| formula | space group | system | theory | remark | top zone-centre optical mode [cm^-1] | experiment |
|---|---|---|---|---|---|---|
| CrB-type YGe | - | under +1.2% shear between [010] and [100] | DFT (LDA) | without LO-TO splitting | 215 | - |
| TiSTe | P6<sub>3</sub>mc, No. 186 | - | r2SCAN+rVV10 | without LO-TO splitting | 353 | - |
| Be1 Hg1 Te4 Zn2 | No. 115 | - | DFT-r2SCAN | without LO-TO splitting | 444 | - |
| SbAsO<sub>4</sub> | I4<sub>1</sub>md, No. 109 | at the lattice parameters of RuAsO<sub>4</sub> | DFT-PBEsol | without LO-TO splitting | 915 | - |
| Gd<sub>6</sub>As<sub>2</sub>P<sub>3</sub>Te | C2/m, No. 12 | - | DFT-r2SCAN | without LO-TO splitting | 292 | - |
| Y<sub>3</sub>O<sub>3</sub>S | R-3, No. 148 | - | DFT-r2SCAN | without LO-TO splitting | 513 | - |
| Tutton salt Tl<sub>2</sub>Ni(SO<sub>4</sub>)<sub>2</sub>·6H<sub>2</sub>O | - | - | r2SCAN+U | without LO-TO splitting | 3493 | - |
| YAuO<sub>2</sub> | P6<sub>3</sub>/mmc, No. 194 | -1.5% uniaxial strain parallel to [11-20] | DFT-PBEsol | without LO-TO splitting | 685 | - |
| RuPt5 | Cmmm | on the lattice of RuIr5 | MACE-MPA-0 (machine-learned potential) | without LO-TO splitting | 217 | - |
| ZrSi<sub>5</sub>C<sub>6</sub> | P-4m2, No. 115 | - | PET-MAD-S 1.6 (machine-learned potential) | without LO-TO splitting | 871 | - |
| ZnTe | P6<sub>4</sub>22, No. 181 | - | DFT-r2SCAN | without LO-TO splitting | 190 | ZnTe (F-43m): highest zone-centre phonon 176.8 cm⁻¹ (inelastic neutron scattering at room temperature) |
| MgSc<sub>2</sub>In | Pmmm, No. 47 | - | DFT-r2SCAN | without LO-TO splitting | 256 | - |